What is the electron affinity of radon (Rn)? It is zero or negative, since the atom doesn't bind an extra electron. The measured electron affinity of thorium (Th) is 0.61 eV. Uranium (U)'s electron affinity is 0.31 eV.